DFT results

PBEsol+DMFT run on TiAlO3 (space group Pnma), -1.5% axial strain in the [010] direction finished: computed band gap = 0.99 eV
DFT-HSE06 run on AuVTe4 (space group P21/c) finished: computed band gap = 0.00 eV
DFT-HSE06 run on C8H6N2O2 (space group P-1) finished: computed band gap = 2.81 eV
r2SCAN+U run on K3Sr2NpO6 (space group C2/m) finished: computed band gap = 1.77 eV
DFT-HSE06 run on SrCuSeF (space group P4/nmm) finished: computed band gap = 2.49 eV [experimental value: SrCuSeF (P4/nmm): optical gap = 2.8 eV (at an unstated temperature, by optical transmission, on a film)]
r2SCAN+U run on BaTi2O4 (space group Amm2) finished: computed band gap = 0.00 eV
r2SCAN0 run on CdCl2 (space group R-3m) finished: computed band gap = 6.18 eV [experimental value: band gap = 6.4 eV (single crystal, near-normal-incidence reflectance)]
HSE12s run on VCrB2 (space group Amm2), at 10 GPa finished: computed band gap = 0.00 eV
DFT-r2SCAN run on Co4Fe (space group R-3m) finished: computed band gap = 0.00 eV
DFT-HSE06 run on ZnMoO4 (space group P2/c) finished: computed band gap = 3.54 eV [experimental value: band gap = 3.22 eV (wolframite)]
DFT-HSE06 run on CsCu2NbSe4 (space group Ama2) finished: computed band gap = 2.48 eV
DFT-HSE06 run on BiCd3O6 (space group R-3) finished: computed band gap = 0.00 eV